First-principles data

| Crystal | Symmetry | Case | Method | Remark | Result | measured |
|---|---|---|---|---|---|---|
| rubidium potassium silver hydride Rb3KAg2H6 | P-3m1 | - | r²SCAN | - | H 1s orbital occupancy per atom 1.5; occupied H 1s band center relative to the valence band maximum -1.83 eV | - |
| Ir(001) on MgWO4(010) (wolframite structure) | - | - | r2SCAN+rVV10 | this method failed a lab check: a work of adhesion's change between two substrates | W_sep 0.86 J/m²; work of adhesion (limited to the metal's work of cohesion) 0.86 J/m²; wetting angle 139 degrees | - |
| NaCu(SO4)F | C2/c | (110) surface, ending in O over Na | r²SCAN | - | occupied surface-state level above the bulk VBM 0.35 eV; azimuthally averaged tensile surface stress 0.7 N/m | - |
| Mg-La-Sc compound Mg3LaSc2 | P4/mmm | - | revTPSS | doubtful: it includes the strain energy of another functional's geometry | formation enthalpy -0.04 eV/atom | - |
| chalcopyrite MgSnAs2 | I-42d | tin antisite on the arsenic site (Sn_As) | r2SCAN+rVV10 with HSE06 band edges | - | no-phonon line energy for hole trapping by the defect in charge state -1 0.86 eV; lattice reorganization energy λ (h⁺ capture, initial q = -1) 0.17 eV; avg. phonon energy (h⁺ capture at q = -1) 25 meV; lower bound to the Huang-Rhys S factor for hole capture at a centre in charge state -1 6.8; classical nonradiative hole-trapping barrier (defect charge -1 before capture) 0.70 eV; Eem (radiative h⁺ capture, initial charge -1) 0.69 eV | - |
| lanthanum zirconium oxide La2Zr2O7 | Fd-3m | (001) plane strained biaxially by -2% | HSE06 | - | conduction-band effective mass 0.85 m_0 | - |
| ordered Sn0.1Ge0.3Si0.6 | Imm2 | - | r2SCAN+rVV10 | doubtful: the gap is so narrow that the bands may be inverted | mh* (harmonic average over directions) 0.173 m_0 | - |
| rhenium carbide Re2C | P6_3/mmc | - | r²SCAN | - | formation enthalpy -0.09 eV/atom | - |
| zirconium titanium tantalum silicide ZrTi3Ta4Si4 | Amm2 | - | PET-OMAD-S (machine-learned potential) | doubtful: the cell and its end members may not have kept one structure | mixing energy relative to ZrTaSi and TiTaSi in the I4/mmm structure 12.04 meV atom⁻¹ | - |
| La3Te4 | R-3m | on the lattice of La3Se4 | rVV10 | - | bulk modulus K 78 GPa | unstrained La3Te4 (I-43d): bulk modulus = 50 GPa (experimental value quoted in Table 1) |
| topaz-type Al2GeO4F2 | - | oxygen vacancy (V_O), on the 4c site with fractional coordinates (0.03, 0.25, 0.28) | r2SCAN with HSE06 band edges | further charges may be stable | (2+/0) defect level above the top of the valence band 2.49 eV; (2+/0) defect level below the bottom of the conduction band 3.98 eV | - |
| InRhO2(OH)2 | Pm | (11-1) surface | r2SCAN+rVV10 | may be polar | specific surface energy 1.64 J/m² | - |
| SrSnOSe | Pnma | - | r2SCAN+rVV10 | without LO-TO splitting | highest-frequency Γ mode without LO–TO splitting 581 cm^-1 | - |
| Ba-In-Sn-Bi compound BaIn2SnBi2 | Pmc2_1 | - | r2SCAN+rVV10 | - | DOS at the Fermi level 0.39 per eV per atom | - |
| cesium potassium palladium sulfide CsKPdS2 | Imm2 | - | r2SCAN+rVV10 | - | mean atomic volume 26.5 Å³ per atom | - |
| InF3 | R-3c | holes | HSE06 + SOC | - | peak thermoelectric power factor per relaxation time at 300 K 33 ×10¹⁰ W/(m K² s) | - |
| Mg-Pd compound Mg5Pd3 | I4/mcm | - | r²SCAN | - | intraband plasma frequency 5.75 eV; Fermi velocity vF (rms) 8.03 ×10⁵ m/s; ρλ 12.7 ×10⁻¹⁶ Ω m²; ħω_p,min 5.56 eV; maximum plasma frequency 5.84 eV; resistivity scaling figure of merit ρλ for the best axis 12.4 ×10⁻¹⁶ Ω m² | - |
| SrAl2Ge2O8 | P-3 | - | r²SCAN | without LO-TO splitting | highest-frequency Γ mode without LO–TO splitting 1080 cm^-1 | - |
| baryte (BaSO4) | - | - | BEEF-vdW | - | bulk modulus K 47 GPa | bulk modulus = 58.6 GPa (barite-type orthorhombic, powder, 300 K, high-pressure x-ray diffraction) |
| silver aluminum selenide AgAlSe2 | P-4m2 | - | r2SCAN+rVV10 and r2SCAN | signs depend on the cell's orientation | piezoelectric matrix element d15 (strain-charge form) -8.3 pC/N; piezoelectric matrix element d31 (strain-charge form) -2.2 pC/N | - |
| CuTeSeBr | P2_1/c | (10-3) facet | r2SCAN+rVV10 | - | specific surface energy 0.30 J/m² | - |
| Nb2W3Mo2 | R-3m | - | r²SCAN | - | ħΩ_p 6.6 eV; rms Fermi velocity 0.80 ×10⁶ m/s; density of states at the Fermi level for both spins 0.43 per eV per atom; λe-ph 0.23; electron–phonon transport coupling constant λtr 0.22; phonon energy at which the cumulative transport electron-phonon coupling reaches half its total 22 meV | - |
| crystalline AgIr/amorphous ZrO2 interface, with 4.5 O/nm² at the interface | - | - | r2SCAN with HSE06 band edges | a learned potential made the glass; doubtful | φBp 2.34 eV | - |
| barium calcium mercury phosphide BaCaHgP2 | Cmc2_1 | - | r2SCAN+rVV10 | - | ⟨V_Bader⟩(Ba) 28.0 Å3; ⟨V_Bader⟩(Ca) 13.7 Å3; ⟨V_Bader⟩(Hg) 25.4 Å3; ⟨V_Bader⟩(P) 31.5 Å3 | - |